LDA gives rock-salt PbSe a mean coefficient of linear thermal expansion at T = 300 K of 17.30 ppm/K, a macroscopic Grüneisen parameter at 300 K of 2.071, a heat capacity at constant pressure (300 K) of 50.66 J/(mol K) and an entropy at 298.15 K of 99.42 J/(mol K). When it is measured, the linear thermal expansion coefficient is 20 10⁻⁶/K (NaCl type), the Grüneisen parameter is 2 (powder, 298 K, thermodynamic), the heat capacity is 50.2 J/(mol K) (cubic, 298 K) and the standard entropy is 103 J/(mol K) (cubic).
PET-OMAD-S (machine-learned potential) gives ordered Sc₀.₇₅Al₀.₂₅N [Imm2, no. 44] a mean coefficient of linear thermal expansion at T = 300 K of 7.091 ppm/K, a macroscopic Grüneisen parameter at 300 K of 1.466, a heat capacity at constant pressure (300 K) of 36.74 J/(mol K) and an entropy at 298.15 K of 30.12 J/(mol K).
PET-OMAD-S (machine-learned potential) predicts that B1 TiC has a mean coefficient of linear thermal expansion at T = 300 K of 4.189 ppm/K, a macroscopic Grüneisen parameter at 300 K of 1.190, a heat capacity at constant pressure (300 K) of 35.00 J/(mol K) and an entropy at 298.15 K of 25.90 J/(mol K). Measurements on it find a linear thermal expansion coefficient of 7.74 10⁻⁶/K (285 to 543 K), a heat capacity of 33.79 J/(mol K) (298 K) and a standard entropy of 24.229 J/(mol K) (298.15 K, low-temperature calorimetry).
GGA-PBEsol predicts that InB3N4 [P-43m] has a mean coefficient of linear thermal expansion at T = 300 K of 4.721 ppm/K, a macroscopic Grüneisen parameter at 300 K of 1.377, a heat capacity at constant pressure (300 K) of 110.56 J/(mol K) and an entropy at 298.15 K of 76.848 J/(mol K).
GGA-PBEsol gives α-Ge (pressurized to 1.5 GPa) a mean coefficient of linear thermal expansion at T = 300 K of 5.347 ppm/K, a macroscopic Grüneisen parameter at 300 K of 0.698, a heat capacity at constant pressure (300 K) of 23.13 J/(mol K) and an entropy at 298.15 K of 32.03 J/(mol K). As measured, Ge (Fd-3m) at ambient pressure has a linear thermal expansion coefficient of 5.75 10⁻⁶/K (273 to 373 K), a Grüneisen parameter of 0.77 (298 K, heat capacity taken from Debye model, expansion and bulk modulus), a heat capacity of 22.5 J/(mol K) (historical 1886 measurement) and a standard entropy of 31.09 J/(mol K) (298.15 K, evaluated compilation).
GGA-PBEsol gives face-centered cubic Rh a mean coefficient of linear thermal expansion at T = 300 K of 7.700 ppm/K, a macroscopic Grüneisen parameter at 300 K of 2.289, a heat capacity at constant pressure (300 K) of 24.70 J/(mol K) and an entropy at 298.15 K of 30.87 J/(mol K). In the lab, it shows a linear thermal expansion coefficient of 8.5 10⁻⁶/K (electrodeposit), a Grüneisen parameter of 2.29 (298 K), a heat capacity of 5.98 cal/(mol K) (fcc, 298 K) and a standard entropy of 7.53 cal/(mol K) (fcc).
GGA-PBEsol predicts that rock-salt ZrC [Fm-3m, no. 225] (pressurized to 3 GPa) has a mean coefficient of linear thermal expansion at T = 300 K of 5.024 ppm/K, a macroscopic Grüneisen parameter at 300 K of 1.523, a heat capacity at constant pressure (300 K) of 37.56 J/(mol K) and an entropy at 298.15 K of 32.34 J/(mol K). In the lab, ZrC (Fm-3m) at ambient pressure shows a heat capacity of 38 J/(mol K). In the lab, ZrC (cubic, Fm-3m) at ambient pressure shows a standard entropy of 33.3 J/(mol K) (298 K). In the lab, ZrC (face-centred cubic, Fm-3m) at ambient pressure shows a linear thermal expansion coefficient of 6.93 10⁻⁶/K.
GGA-PBEsol gives rock-salt BaO [Fm-3m] a mean coefficient of linear thermal expansion at T = 300 K of 15.19 ppm/K, a macroscopic Grüneisen parameter at 300 K of 1.885, a heat capacity at constant pressure (300 K) of 48.28 J/(mol K) and an entropy at 298.15 K of 73.22 J/(mol K). In experiments on it, the linear thermal expansion coefficient is 12.8 10⁻⁶/K (NaCl type, mean coefficient on heating, labelled alpha-1000), the Grüneisen parameter is 1.56, the heat capacity is 47.78 J/(mol K) and the standard entropy is 70 J/(mol K) (cubic).